Lu2PbO4 [Cmcm, #63] by r²SCAN+rVV10 -> density 10.30 g/cm³, energy above competing phases 107 meV/atom, cohesive energy 6.44 eV/atom
HgMo2Ti2 [I4/mmm, #139] by LDA -> formation energy -0.16 eV per atom
TiTc2 [I4/mmm] by r²SCAN -> spin polarisation of the current, negative for the minority spin 0.0 %, lowest plasma frequency of any direction 4.76 eV, highest plasma frequency of any direction 6.03 eV, resistivity times mean free path 9.3 10⁻¹⁶ Ω m², resistivity times mean free path, along the best axis 8.3 10⁻¹⁶ Ω m², resistivity times mean free path, along the worst axis 12.6 10⁻¹⁶ Ω m²
BaTeS3 [Pnma, #62] by r²SCAN -> density 4.12 g/cm³, energy above competing phases -44 meV/atom, cohesive energy 3.70 eV/atom
EuBaSiO4 [Pnma, #62] by r²SCAN -> volume 14.7 Å³ per atom
zinc-blende cadmium telluride [F-43m, #216], uniaxially strained by +2.4% along [110] by PBEsol -> volume 34.4 Å³ per atom; vs observed: unstrained CdTe (F-43m): volume = 34.01 Å³/atom (diffraction)
InScTe2 [P-3m1, #164] by r²SCAN+rVV10 -> shear modulus 20 GPa, Young's modulus 52 GPa
Fe2CeSi2 [I4/mmm, #139] by r²SCAN -> bulk modulus 94 GPa
ScSe (scandium monoselenide) [Fm-3m, #225], with the lattice vectors of LaSe by PBEsol -> mean distance to the nearest neighbour 3.009 Å, mean distance from the Sc site to its 6 nearest neighbours 3.009 Å
SnZrO3 [R-3, #148] by vdW-DF-cx -> volume 17.2 Å³ per atom
TiSiO4 (titanium orthosilicate) [P-42_1m, #113] by PBE -> mean electronic relative permittivity 5.890, long-wavelength refractive index (mean over directions) 2.427
AgTi2 [I4/mmm, #139] by PET-OMAD-S (machine-learned potential) -> formation energy -0.08 eV per atom; vs observed: formation enthalpy = -6.901 kJ/mol (powder, direct synthesis calorimetry)
RuLaP [Pnma, #62] by BEEF-vdW -> formation energy -0.91 eV per atom
ordered CuTe0.5S1.5 [Cm, #8] by r²SCAN+rVV10 -> density 5.01 g/cm³, energy above competing phases 53 meV/atom, cohesive energy 3.48 eV/atom
Rh2MgGe [Fm-3m, #225] by r²SCAN -> density 9.07 g/cm³, energy above competing phases -5 meV/atom, cohesive energy 4.76 eV/atom, states at Fermi level 0.27 per eV per atom
MgGeN2 (magnesium germanium nitride) [P3m1, #156], +1.6% (0001) biaxial strain by PBEsol -> lowest optical phonon at the zone centre (negative if imaginary) 159.9 cm⁻¹
U4CPO2 [C2/m] by r²SCAN -> formation energy -1.69 eV per atom
ZrIn2Br6 [R-3, #148] by HSE06 -> calculated least direct gap 3.02 eV
AlPdMg [Pnma, #62] by r²SCAN -> magnetic moment 0.00 μB per atom
ordered Cd0.5Zn0.5Cl2 [P2_1/m, #11] by r²SCAN+rVV10 -> density 3.67 g/cm³, energy above competing phases 17 meV/atom, cohesive energy 2.79 eV/atom
TiCsO2 [Fd-3m, #227], double counting: fixed, kelvin: 600 by PBEsol+DMFT at 600 K with a fixed double counting, paramagnetic -> paramagnet's gap by DMFT 0.0 eV, mass enhancement by DMFT 2.0, electronic heat capacity coefficient γ by DMFT, per formula unit 19.5 mJ/(mol K²), paramagnet's largest lasting local moment along one axis by DMFT 0.6 μB, largest instantaneous local moment along one axis by DMFT 1.42 μB
NbRbB2O6 [Pmn2_1, #31] by r²SCAN -> calculated band gap 3.83 eV
Zn2PO4 [P-1, #2] by HSE06, on the structure from r²SCAN, of the electrons alone, at long wavelengths -> birefringence in HSE06 0.084, refractive index in HSE06 1.691
MoS2 (molybdenum disulphide) [C2/m, #12] by HSE06 -> calculated band gap 0.00 eV
MoP2Se2 [P6_3/mmc, #194] by HSE06 -> calculated band gap 1.13 eV
Zn2Ni3Mg5 [Cmcm, #63] by r²SCAN -> formation energy -0.16 eV per atom
Be2PdLi [Fm-3m, #225] by r²SCAN -> calculated band gap 0.00 eV
Mo6SbS8 [R-3], neutral S vacancy (next to 4 Mo), 30-atom cell, from the pure elements by PBEsol -> formation energy 1.73 eV
ZnSiS3 [R3m, #160], ultrathin sheet, 2L by optB88-vdW -> cleavage energy 0.48 J/m²
NaTlSe2 [I4/mcm] by r²SCAN+rVV10 -> formation energy -0.67 eV per atom
Bi2IrZr4 [I4/mcm, #140] by r²SCAN -> formation energy -0.64 eV per atom
Cd3F2Cl4 [I4/mmm, #139] by r²SCAN -> static dielectric constant 10.2